Experimental results

NaZrCuTe3 (Pnma, 24 atoms per cell, single crystal, 113 K, single-crystal X-ray diffraction) was studied experimentally, and its cell volume equals 636.3 Å³.
As measured, UN (Fm-3m, Z = 4, polycrystal, 92.2% dense, X-ray diffraction) is found to have a cell volume of 116.9 Å³.